Nb5V (space group C2/m) was studied in r²SCAN, where its calculated E_gap equals 0.0 eV.
Within r²SCAN, Cs2LiAsO4 (space group Cmc21) is found to have a bulk elastic modulus of 34 GPa.
La7RhBr12 (space group R-3) was studied in HSE06, where its calculated E_gap equals 0.0 eV.
FrZn4P3 (space group P4/mmm) was studied in r2SCAN shifted to the HSE06 gap, where its n_o(589 nm) equals 3.35 and its refractive index for 589 nm light polarised parallel to the c-axis equals 3.23.
An interstitial He atom in Sc2Hf3P6 (space group C2/m) was studied in r²SCAN, where its net cell magnetic moment change ΔM for one added He atom equals 0.00 μB.
La2Rh6GeB (space group Pmmn) was studied in r²SCAN, where its unscreened plasma energy of the conduction electrons equals 2.36 eV, its minimum Drude plasma frequency over polarization directions equals 2.28 eV, its lowest plasmon excitation energy equals 12.01 eV, its solar absorptance of an opaque sample equals 44 %, its luminous transmittance of a 10 nm thick film equals 22 % and its width of the energy range where the principal components of Re ε differ in sign equals 0.00 eV.
full-Heusler Mn2TiSi was studied in r²SCAN, where its average Bader volume of Mn equals 12.1 Å³, its average Bader volume of Ti equals 9.0 Å³ and its average Bader volume of Si equals 14.3 Å³.
Li7NbN4 (space group P42/nmc) was studied in r²SCAN, where its cell volume per atom equals 10 Å³ per atom. Experiment gives Li7NbN4 (Pa-3) a volume of 9.89 Å³/atom (diffraction).
Within r²SCAN, Ti2Co5AlB2 (space group P4/mbm) is found to have a site-projected magnetic moment of Ti of -0.08 μB and a site-projected magnetic moment of B of -0.03 μB.
N on the O site in BaTa2O6 (space group P-31m) was studied in r2SCAN with HSE06 band edges (remark: further charges may be stable), where its ZPL position for electron capture by a center of charge 0 equals 4.16 eV, its reorganization energy for electron capture by the q = 0 defect equals 1.68 eV, its average phonon energy ⟨ħω⟩ for electron trapping at a defect of charge 0 equals 49 meV, its Huang–Rhys factor S (lower bound, electron capture, q = 0) equals 34.0, its classical activation energy for non-radiative electron capture by a centre of charge 0 equals 0.92 eV and its free-to-bound emission peak (radiative electron capture, initial q = 0) equals 2.49 eV.
Ti6P2N (space group C2/m) was studied in r²SCAN, where its CIELAB lightness equals 78, its color coordinate a* equals 0.00, its b* coordinate in CIELAB colour space equals 3 and its C* equals 3.
Cu3Ge15O26 (space group P1) was studied in r²SCAN, where its formation energy equals -1.5 eV/atom.
ZrTi2Ni2Pd2As4 (space group Pm) was studied in r²SCAN, where its modulus of elasticity in shear equals 59.1 GPa, its modulus of elasticity in tension equals 156 GPa, its Poisson's ratio equals 0.32, its density ρ equals 7.60 g/cc, its bulk modulus under hydrostatic loading equals 140 GPa and its A_U equals 0.17.
ordered Hg0.5Zn0.5Se (space group P3m1) was studied in Stillinger-Weber (force field), where its bulk elastic modulus equals 59 GPa.
SrYSb (space group P4/nmm) was studied in r2SCAN+rVV10, where its cell volume per atom equals 33 Å³ per atom.
Within r2SCAN+rVV10, La4BiTe7 (space group P-4m2) (remark: metallic, and in good metals electrons carry most of the heat) is found to have a Pugh's ratio B/G of 1.95, a longitudinal sound velocity v_L of 3.70 km s⁻¹, a transverse sound velocity of 2.04 km s⁻¹, a mean sound velocity v_m of 2.28 km s⁻¹, a Debye characteristic temperature of 214 K and a minimal lattice thermal conductivity (k_min) of 0.43 W m-1 K-1.
Ta4Nb2Mo (space group Cmmm) was studied in TM, where its density of states within about 0.4 eV of the Fermi energy equals 0.947 states/eV per atom and its ΔE_mix vs. P6/mmm Ta4Nb3 and P6/mmm Ta4Mo3 equals -6.089 meV atom⁻¹.
TbCrO3 (space group Pnma) was studied in r2SCAN+U, where its C11 equals 333 GPa, its C12 equals 133 GPa, its C13 equals 171 GPa, its C22 equals 360 GPa, its C23 equals 126 GPa and its C33 equals 323 GPa.
W3PdB3 (space group Cmcm) was studied in r²SCAN, where its bulk elastic modulus equals 323 GPa.
P-type carriers in PbSb2O6-type SrSb2O6 (space group P-31m) was studied in HSE06 with spin–orbit coupling (remark: The holes are so heavy that they may hop rather than move in bands, which the calculation assumes), where its peak relaxation-time-normalized power factor at 300 K equals 19 ×10¹⁰ W/(m K² s), its peak relaxation-time-normalized power factor at 600 K equals 23 ×10¹⁰ W/(m K² s) and its peak relaxation-time-normalized power factor at 900 K equals 24 ×10¹⁰ W/(m K² s).
AgCu2AsTe4 (space group I-42m) (biaxial ε_∥ = -0.8%, (001) plane) was studied in MS0, where its density of states within about 0.2 eV of the Fermi energy equals 0.230 states/eV per atom.
tetragonal CaTiO3 (space group I4/mcm) was studied in rigid-ion Morse (force field), where its ΔE relative to Pnma equals 10.73 meV atom⁻¹.
Within r²SCAN, RuO2 on top of InAlP2(001) is found to have an interface energy E_int of -3.74 J/m^2.
Within r²SCAN, TaVW3 (space group Cmcm) is found to have an absolute value of the nuclear quadrupole coupling constant of vanadium of 0.932 MHz and a highest V NQR frequency of 0.199 MHz.